First-principles data

Crystal; Space group; Case; Theory; Remark; Result; experimental value
AgVWO₆; #163; -; r²SCAN; -; "hull distance 94 meV atom⁻¹; cohesive energy per atom 5.58 eV/atom; volumetric mass density 6.68 g cm⁻³; E_form (SOC) -1.957 eV/atom"; -
Co₃Pt₄Cu; #123; -; r2SCAN+rVV10; -; formation energy -0.16 eV/atom; -
Ba₂HfTiO₆; #225; -; HSE06; -; "computed direct gap Eg^dir 3.99 eV; computed fundamental gap including spin–orbit effects 3.96 eV; computed minimum direct band gap with spin-orbit coupling 3.96 eV"; BaHf0.5Ti0.5O3 (alloy, amorphous): optical gap 4.6 eV (film, direct allowed transition fit, spectroscopic ellipsometry)
Er₂CrS₄; #29; -; r²SCAN; -; average volume per atom 20.8 Å^3/atom; volume 20.82 Å³/atom (293 K, diffraction)
Ga₂SnTe; #122; mobile electrons; HSE06 with spin–orbit coupling; -; "maximum power factor divided by relaxation time at 300 K 12 ×10¹⁰ W/(m K² s); maximum power factor divided by relaxation time at 600 K 38 ×10¹⁰ W/(m K² s); maximum power factor divided by relaxation time at 900 K 68 ×10¹⁰ W/(m K² s)"; -
InGa₆; #125; -; r²SCAN; -; "CIELAB lightness L* 94; a* 0.00; CIE b* 0.00; chroma C* 0.00"; -
K2Al2Si3O10; Fdd2; -; r²SCAN; -; energy separation between the two highest valence bands 0.00 eV; -
Sb₆SeTe₈; #156; -; AK13; -; "computed max. energy gap near EF 0.315 eV; computed energy gap between occupied and unoccupied states 0.315 eV"; -
LiCu₃; #221; -; r²SCAN; -; "volumetric mass density 7.11 g cm⁻³; energy relative to competing phases 27 meV atom⁻¹; cohesive energy per atom 3.32 eV/atom; Fermi-level density of states 0.30 per eV per atom"; -
Nb₇Pt; #166; -; r²SCAN; -; formation energy -0.22 eV/atom; -
Cd₀.₈₇₅Zn₀.₁₂₅GeP₂; #122; chemically disordered alloy; HSE06; -; computed fundamental gap including spin–orbit effects 1.72 eV; -
Zr₂Ta₃Si₄; #14; -; r²SCAN; -; B0 189 GPa; -
YAlGa; #187; -; r²SCAN; -; "density of states within about 0.2 eV of the Fermi energy 0.448 states/eV per atom; mean magnitude of the group velocity on the Fermi surface 6.137 10⁵ m/s; unscreened plasma energy averaged over polarisation directions 4.787 eV; bare in-plane plasma frequency ωp,ab 4.577 eV; c-axis Drude plasma frequency 5.182 eV; orientation-averaged ρλ product 14.17 10⁻¹⁶ Ω m²"; -
SrMgP₂O₇; #14; at 300 kelvin; r²SCAN; -; "frequency at which the normalised accumulated lattice thermal conductivity reaches 50% 62 1/cm; frequency at which the normalised accumulated lattice thermal conductivity reaches 90% 189 1/cm"; -
La₃Pt₈Al; #160; -; r²SCAN; -; "lanthanum 5d occupation number per atom 2.2; band center ε_5d − EF of occupied La states -3.43 eV; lanthanum 4f occupation number per atom 0.2; band center ε_4f − EF of occupied La states -2.57 eV; platinum 5d occupation number per atom 8.9; band center ε_5d − EF of occupied Pt states -3.52 eV"; -
Li2Ba2SrCaSi2N6; Cc; -; r2SCAN+U ΔSCF, scaled to measurement; -; estimated position of the lowest-energy 4f–5d absorption of trivalent cerium 1.47 eV; -
AgAs₂Br; #156; -; r2SCAN+rVV10; -; electron band mass 0.26 m₀; -
Nb₃Au; #223; (111) in-plane biaxial strain of +1.5%; HSE06; -; lowest ω_opt(Γ) (< 0 if imaginary) 72.28 1/cm; -
non-crystalline As₇Se₆₅Te₂₈; -; -; r2SCAN+rVV10; a learned potential made the glass; "isochoric specific heat capacity from harmonic phonons at 500 K 0.267 J/(g K); isochoric specific heat capacity from harmonic phonons at 600 K 0.268 J/(g K)"; -
La4AlPt3Ge4; C2; -; HSE06; -; average volume per atom 23.2 Å^3/atom; -
Zn₃In₂O₆; #160; -; RS-DDH; -; computed minimum direct band gap 2.697 eV; Zn3In2O6 (lamellar, wurtzite-type ZnO slabs interspersed with InO3 lamella, R-3m): band gap 2.6 eV
K2PaNpSe4; P2/m; -; r2SCAN+rVV10; -; "μ_0M_s 0.30 T; spin polarization P at the Fermi energy 100 %"; -
c-BN(110)–K interface; -; -; r²SCAN; -; energy per unit interface area 2.78 J m⁻²; -
Hf₅NbZn₄; #123; -; r²SCAN; -; "CIELAB lightness L* 78; a* 1; CIE b* 1; chroma C* 1"; -